Calculated properties

V₂Pd₃ in Cmcm was studied in DFT-r2SCAN, where its maximum spin moment within an atomic sphere equals 1.58 Bohr magnetons and its energy of the lowest competing magnetic order relative to the lowest altermagnetic order equals -67 meV per magnetic atom.
Li₃Pb₂NpSe₆ in C2/m was studied in r2SCAN+rVV10, where its maximum spin moment within an atomic sphere equals 3.01 Bohr magnetons.
MnRu₄Al₅ in P4/mmm was studied in DFT-r2SCAN, where its maximum spin moment within an atomic sphere equals 3.56 Bohr magnetons.
Within r2SCAN+U+rVV10, PbMn3I8 in R-3m is found to have a maximum spin moment within an atomic sphere of 4.65 Bohr magnetons.
Within DFT-r2SCAN, NiPd₄Cu₄ in I4/mmm is found to have a maximum spin moment within an atomic sphere of 0.94 Bohr magnetons.
Within r2SCAN+rVV10, K₃Y₃NpS₈ in R3̄m is found to have a maximum spin moment within an atomic sphere of 2.92 Bohr magnetons.
Within r2SCAN+rVV10, Rb₃Re₂NCl₁₀ in I4/mmm is found to have a maximum spin moment within an atomic sphere of 0.79 Bohr magnetons.
Mn2SiO5 in Pnnm was studied in r2SCAN+U, where its maximum spin moment within an atomic sphere equals 3.31 Bohr magnetons and its energy of the lowest competing magnetic order relative to the lowest altermagnetic order equals -6.1 meV per magnetic atom.
K₂Cu₂MnCl₆ in C2/m was studied in r2SCAN+U+rVV10, where its maximum spin moment within an atomic sphere equals 4.47 Bohr magnetons.
Within DFT-r2SCAN, Sc₃FeGa₃ in C2/m is found to have a maximum spin moment within an atomic sphere of 2.64 Bohr magnetons.
AgBi₂F₁₂ in P1̄ was studied in r2SCAN+rVV10, where its maximum spin moment within an atomic sphere equals 0.60 Bohr magnetons.
La₂Ni₈P in Amm2 was studied in DFT-r2SCAN, where its maximum spin moment within an atomic sphere equals 0.33 Bohr magnetons.
Within r2SCAN+U, FeScO₃ in Pnma is found to have a maximum spin moment within an atomic sphere of 3.91 Bohr magnetons, a mean spin-splitting energy over the uppermost 1 eV of the occupied bands of 0.031 eV, an avg. spin splitting (CBM to CBM + 1 eV) of 0.008 eV and an energy of the lowest competing magnetic order relative to the lowest altermagnetic order of 20 meV per magnetic atom. Measurements on FeScO3 (R3c) find an ordered moment of 3.71 μB (for Fe, 5 K, neutron powder diffraction).
Within DFT-r2SCAN, Li₂Cu₂NpSe₄ in C2/m is found to have a maximum spin moment within an atomic sphere of 3.11 Bohr magnetons.
Y₁₂Co₅Sb in Immm was studied in DFT-r2SCAN, where its maximum spin moment within an atomic sphere equals 1.52 Bohr magnetons.
Within DFT-r2SCAN, MgFe₆Ge₆ in Immm is found to have a maximum spin moment within an atomic sphere of 2.49 Bohr magnetons and an energy of the lowest competing magnetic order relative to the lowest altermagnetic order of -129 meV per magnetic atom. In the lab, MgFe6Ge6 (P6/mmm) shows an ordered moment of 1.59 μB (for Fe, powder neutron diffraction).